Compound, Space group, System, measured, Theory, Remark, Result
CaMgAg4Ga2, "R-3m, no. 166", -, -, r²SCAN, -, Ca 3d partial density of states at the Fermi level per eV per Ca atom 0.41; Ag 4d partial density of states at the Fermi level per eV per Ag atom 0.050; Ga 4s partial density of states at the Fermi level per eV per Ga atom 0.058; Ga 4p partial density of states at the Fermi level per eV per Ga atom 0.62
KPS, P21/m, -, -, LDA, -, formation energy -0.77 eV atom⁻¹
Ba3GaSe4Cl, "Pnma, no. 62", -, -, r2SCAN+rVV10, -, energy above the convex hull 0.0 meV per atom; cohesion energy 4.51 eV atom⁻¹; ρ_calc 5.06 g/cm³
Ca2AlCrO5, Ima2, -, -, r2SCAN+U, -, cell volume per atom 11.8 Å^3/atom
CuInSi2O6, "R3, no. 146", -, -, PBEsol, -, formation energy -2.01 eV atom⁻¹
trigonal ZrTe2(0001)/tetragonal ZnSb2O6(100), -, -, -, r2SCAN+rVV10, this method failed a lab check: work of separation, work of separation 0.320 J m-2
NaHf8BeTe4, "I-4, no. 82", -, -, r2SCAN+rVV10, -, magnetic moment 0.00 μ_B/atom
Ta3B2, P4/mbm, -, -, r²SCAN, -, TCR at room temperature 0.42 % per K; resistivity ρ at T = 77 K 0.98 uOhm cm; electrical resistivity ρ at room temperature of a 8 nm wire oriented along the most favourable of the three axes 20 uOhm cm; current-weighted carrier mean free path ℓ (300 K) 17 nm; Drude scattering time τ at room temperature 23 fs; κ_el at room temperature from the Wiedemann–Franz relation 79 W m⁻¹ K⁻¹
gamma′-Ni4N, -, +1.2% biaxial strain in the (001) plane, -, r²SCAN, -, cell volume per atom 10.2 Å^3/atom
γ-TiAl, P4/mmm, -, formation enthalpy -72.7 kJ/mol, RPA@r2SCAN, -, formation energy -0.41 eV atom⁻¹
Rb2PbCd2Se4, "C2/m, no. 12", +2% uniaxial strain along [010], -, r²SCAN, -, lowest Γ-point phonon frequency excluding acoustic modes (imaginary reported as negative) 29.64 1/cm; direction-averaged optical dielectric constant 5.640; mean long-wavelength refractive index 2.375
YScRu4, "F-43m, no. 216", -, -, r²SCAN, -, formation energy -0.31 eV atom⁻¹
LaSnSbO6, "P312, no. 149", -, -, r²SCAN, -, RMS displacement per Cartesian direction of La atoms at 0 K 3.5 pm; RMS displacement per Cartesian direction of La atoms at room temperature 7.8 pm
ZnSnO3, "R32, no. 155", on the lattice of ZnPbO3, -, SevenNet-l3i5 (machine-learned potential), -, compression modulus 93 GPa
"ZnSe/Ge, coherently strained to (110)-oriented ZnSe", -, -, "the interface of Ge with ZnSe: conduction band offset 0.51 eV (in size, average value, amorphous and crystalline Ge, photoemission)", HSE06 + spin-orbit coupling, this method failed a lab check: barrier for electrons, conduction band offset E_c(Ge) − E_c(ZnSe) -0.0528 eV
ordered Zn0.5Cd0.5At2, "P2221, no. 17", +5.4% shear strain between [010] and [001], -, LDA, doubtful: it relaxed to a cell whose proportions differ from the given one's by over 8%, calculated smallest direct gap 1.333 eV